DFT results

Formula, Space group, Functional, Remark, Result, experimental value
AgBiSCl2, No. 63, r2SCAN, -, electron band mass 0.38 m0, -
Sc3MgN, No. 221, PBE, -, calculated density 3.11 g/cm3; energy above the convex hull of competing phases -15 meV/atom; cohesive energy Ec 4.63 eV per atom; Fermi-level density of states 1.10 per eV per atom, -
antifluorite Na2S, -, PBE+D3, -, volume per atom 22.4 A^3/atom, volume = 23.39 Å³/atom (diffraction)
K2AuBr4, P4/mmm, r2SCAN, -, calculated density 4.08 g/cm3; energy above the convex hull of competing phases 30 meV/atom; cohesive energy Ec 2.72 eV per atom, -
cubic antiperovskite Ca3PN, -, r2SCAN, -, modulus of elasticity in shear 58 GPa; Young's modulus (Y) 136 GPa, -
Ba2Mn2CuGaP4, No. 115, r2SCAN, -, volume per atom 20.9 A^3/atom, -
Li2CaGe, Fm-3m, r2SCAN, -, calculated density 2.94 g/cm3; cohesive energy Ec 2.77 eV per atom, -
NaLiCl2, No. 123, rSCAN, doubtful: it includes the strain energy of another functional's geometry, formation energy referenced to the Fm-3m phases of LiCl and NaCl 35.87 meV/atom, -
RbZr3C2O2, R-3m, r2SCAN, -, volume per atom 14.2 A^3/atom, -
defect chalcopyrite CdAl2S4, I-4, r2SCAN, doubtful, hole effective mass (harmonic mean over directions) 1.954 m0, -
NaAsSe2, Pm, DD-RSH-CAM with spin-orbit coupling, -, calculated electronic band gap 0.63 eV, "NaAsSe2 (gamma, monoclinic Pc): band gap = 1.87 eV (powder, 300 K, diffuse reflectance)"
Ni2SbTe3, No. 4, r²SCAN+rVV10, -, calculated density 8.13 g/cm3; energy above the convex hull of competing phases 56 meV/atom; cohesive energy Ec 3.55 eV per atom; Fermi-level density of states 0.55 per eV per atom, -